KTlMo2O8 (P-3m1) was studied in r²SCAN, where its 4d orbital population per Mo atom (occupied states) equals 3.4, its occupied Mo 4d band center relative to the valence band maximum equals -3.15 eV, its 2p orbital population per O atom (occupied states) equals 4.8 and its occupied O 2p band center relative to the valence band maximum equals -1.51 eV.
perovskite SrCoO3 was studied in r²SCAN, where its magnetization M equals 0.57 μB/atom. Measurements on it find a saturation moment per atom of 0.5 μB (cubic perovskite).
Within r²SCAN, Co3InSnS2 (R-3m) is found to have a DOS-weighted average phonon frequency ωav of 218 cm⁻¹, a Debye temperature ΘD based on the mean phonon frequency ⟨ω⟩ of 419 K, a widest phononic band gap of 35 cm⁻¹, a zero-point vibrational energy of 40.6 meV per atom and a constant-volume specific heat capacity at 298 K of 0.330 J/g·K.
Within TPSSh, PbZn3Te4 (P-43m) is found to have a calculated minimum direct band gap of 1.699 eV.
ZnSb2 (P21/c) (temperature: 600, bands: hse06, carriers: holes, doping: 19) was studied in phonons at Γ and the response to a field (r²SCAN), where its static dielectric constant εs (AMSET input) equals 15.0 and its effective POP energy equals 17 meV.
Within r²SCAN, omega-phase Ti (at 600 K) is found to have a force from third-order IFCs as % of that from second-order IFCs at classical thermal displacements of 18, a percentage contribution of four-phonon processes to the scattering of heat-carrying phonons of 24 and a wave-like tunneling share of κL in percent of 2.
CdPdSeO6 (P-31c) was studied in r²SCAN+rVV10, where its mean atomic volume equals 11.4 Å^3/atom.
Within r²SCAN+rVV10, Ba3Rh4Sb4 (Immm) is found to have a 5p orbital population per Sb atom (occupied states) of 3.7 and a barycentre of the filled part of the Sb 5p band referenced to the Fermi energy of -3.11 eV.
CO2 (P42/mnm) was studied in rVV10, where its G_Hill equals 4.58 GPa, its E_Hill equals 11.90 GPa, its elastic stiffness coefficient c11 equals 11.32 GPa, its elastic stiffness coefficient c12 equals 8.66 GPa and its elastic stiffness coefficient c13 equals 8.89 GPa. In the lab, CO2 (solid, Pa-3) shows a Young's modulus of 13.12 GPa (80 K).
Pd2CuAl4 (P4/mmm) was studied in r²SCAN, where its mean atomic volume equals 15.1 Å^3/atom.
Within LAK, Pd3Ir3GeSi2 (P-6) is found to have a D(E) averaged from about 0.2 eV below to about 0.2 eV above EF of 0.612 states/eV per atom.
Within r²SCAN+rVV10, a CsBrF(110) slab (I4/mmm) (CsBrF termination above CsBrF) is found to have an isotropic surface stress f (tensile positive) of 0.3 N/m.
Within r²SCAN, Ba3AgSi2O8 (C2/m) is found to have a formation energy relative to the convex hull of 65 meV per atom, a cohesive energy Ec of 5.68 eV atom⁻¹ and a D_calc of 5.54 g/cm³.
Sr2ZnTaO6 (P21/c) was studied in r²SCAN, where its orbital-resolved DOS at EF for Sr 4d (eV⁻¹ per Sr atom) equals 0.018, its orbital-resolved DOS at EF for Zn 3d (eV⁻¹ per Zn atom) equals 0.25, its orbital-resolved DOS at EF for Ta 5d (eV⁻¹ per Ta atom) equals 0.028 and its orbital-resolved DOS at EF for O 2p (eV⁻¹ per O atom) equals 0.47.
A Si-on-N antisite in SrSi7N10 (Pc) (site 2a at 0.2 0.16 0.33, in the growth that favours it most) was studied in r²SCAN with HSE06 band edges (remark: further charges may be stable), where its formation energy ΔEf with the Fermi level at the center of the bandgap equals 3.25 eV.
Within r²SCAN, Sr4ZrN4 (P-1) is found to have a one-dimensional rms displacement of Sr atoms at 0 K of 0.042 Å, a one-dimensional rms displacement of Zr atoms at 0 K of 0.034 Å and a one-dimensional rms displacement of N atoms at 0 K of 0.064 Å.
PrCu4Al (Cmmm) was studied in r²SCAN, with independent particles, where its 365 nm k value of the film equals 1.91 and its optical constant n of the film at a wavelength of 365 nm equals 2.22.
Within r²SCAN, a Pd5Te2(20-1) slab (C2/m) is found to have a surface energy of 0.57 J/m².
Y2HfN3 (Immm) was studied in r²SCAN, where its unscreened Drude plasma energy equals 5.29 eV, its unscreened plasma energy (minimum over polarisation directions) equals 5.13 eV, its lowest-energy plasmon equals 2.09 eV, its width of the transparent region above the plasmon frequency equals 0.76 eV, its −Re(ε)/Im(ε) at a wavelength of 633 nm equals 1.6 and its αs (opaque sample) equals 41 %.
Within r²SCAN+U+rVV10, TlMnBr4 (P-1) is found to have an occupied Br 4p band center relative to the valence band maximum of -1.91 eV.
Within r²SCAN, CsPm(SO4)2 (P-3) (remark: 4f levels left out) is found to have a formation energy relative to the convex hull of 0.0 meV per atom and a D_calc of 3.51 g/cm³.
Within r²SCAN, Bi2Cu2O2SeS (P4mm) is found to have a mean atomic volume of 16.7 Å^3/atom.
Within GGA-PBEsol, Ti6IrBi (Pm-3) (+1% biaxial strain in the (001) plane) (remark: without LO-TO splitting) is found to have a highest optical phonon frequency at Γ of 307 cm⁻¹.
ordered AgSn0.5Si0.5S2 (Pmn21) was studied in r²SCAN, where its effective LO phonon energy ħω_LO equals 27 meV.
Within r²SCAN, CeNi4Al (Cmmm) is found to have an average Bader charge of Ce of 1.41 e, an average Bader charge of Ni of -0.78 e and an average Bader charge of Al of 1.70 e.
RhPt2Al3 (P4/mmm) was studied in r²SCAN, where its total DOS at the Fermi energy calculated with SOC equals 0.34 per eV per atom and its cohesive energy with SOC equals 5.40 eV atom⁻¹.
Within r²SCAN, Bi3O4Br (P4/mmm) is found to have a mean atomic volume of 18.2 Å^3/atom. As measured, Bi3O4Br (Pnna) has a volume of 19.23 Å³/atom (diffraction).
NaSrBiO3 (P21/m) was studied in r²SCAN, where its electron DOS effective mass equals 1.7 m₀, its CB effective density of states at 300 K equals 5.7e+19 cm^-3, its ΔE to next CB equals 0.21 eV, its valence-band hole effective mass equals 2.9 m₀, its hole DOS mass mdh equals 6.9 m₀ and its valence band effective density of states Nv at 300 K equals 4.5e+20 cm^-3.
H at an interstitial site in Ba2SiSe4 (P21/m) was studied in HSE, where its (+/-) defect level above the top of the valence band equals 1.67 eV and its (+/-) defect level below the bottom of the conduction band equals 1.58 eV.
Within r²SCAN, Cu3Mn3Se8 (R-3m) is found to have a Cu–Se nearest-neighbor distance of 2.37 Å and a Mn–Se nearest-neighbor distance of 2.51 Å.
a Sc5ZrAu4(110) slab (P4/mmm) (4.7 Å film) was studied in GGA-PBEsol, where its D(E) averaged from about 0.2 eV below to about 0.2 eV above EF equals 1.093 states/eV per atom.
Bi2NiMnO6 (P21/c) was studied in r²SCAN+U, where its opposite-spin valence band edge below the VBM equals 0.13 eV and its energy separation between the spin-up and spin-down conduction band minima equals 1.16 eV.